How well do first-principles methods describe chalcopyrite CdSnP2 (I-42d)?

Static dielectric constant: calculated: HSEsol 12.2; r2SCANh 12.5; LDA 15.9; r2SCAN and r2SCAN+rVV10 13.3; HSE06 12.4; r2SCAN+D4 13.3; r²SCAN 13.5; HSE06+D3 11.8; r2SCAN+rVV10 13.3; revPBE+D3 14.4; r2SCAN0 11.5; GGA-PBEsol 15.9; PBE+D3 15.3; PBE0 12.1 | experiment: 11.8 (chalcopyrite, 300 K, unpolarized, infrared)
Entropy at 300 K: calculated: PET-OMAD-S (machine-learned potential) 131.8 J/(K mol CdSnP2); r²SCAN 131.2 J/(K mol CdSnP2); GGA-PBEsol 133.1 J/(K mol CdSnP2) | experiment: 150.7 J/(mol K) (standard entropy)
Electron mobility at 300 K: calculated: AMSET without the carriers' screening of phonons (r2SCAN's bands fitted to HSE06's, with spin-orbit coupling) 2602 cm²/(V s); PBEsol on HSE06 bands + spin-orbit coupling 4256 cm²/(V s) | experiment: 2000 cm²/(V s) (295 K)
Lattice constant a: calculated: r²SCAN 5.933 Å; RPBE 6.045 Å; GGA-PBE 5.979 Å; BLYP 6.102 Å; LDA 5.828 Å; HSE06 5.933 Å; PBE0 5.927 Å; B3LYP 6.022 Å; BEEF-vdW 6.012 Å; vdW-DF-cx 5.906 Å; r2SCAN+D3 5.904 Å; OFR2 5.904 Å; HSE06+D3 5.856 Å; GGA-PBEsol 5.887 Å | experiment: 5.9 Å (X-ray diffraction); 5.901 Å (chalcopyrite, 298 K); 5.902 Å (chalcopyrite)
Formation energy: calculated: HSE06 -0.165 eV/atom; rev-vdW-DF2 -0.093 eV/atom; r²SCAN -0.179 eV/atom; PBE0 -0.171 eV/atom; GGA-PBE -0.125 eV/atom; BEEF-vdW -0.117 eV/atom; LDA -0.083 eV/atom; GGA-PBEsol -0.086 eV/atom; MS1 -0.09 eV/atom; revPBE+D3 -0.016 eV/atom; optB88-vdW -0.112 eV/atom; r2SCAN0 -0.202 eV/atom; SCAN -0.136 eV/atom; HSE06+D3 -0.132 eV/atom | experiment: -89.8 kJ/mol, or -0.233 eV/atom (formation enthalpy)
Melting point: calculated: r²SCAN 965.7 K | experiment: 840 K (chalcopyrite); 570 °C, or 843 K (incongruent); 565 °C, or 838 K (incongruent (peritectic))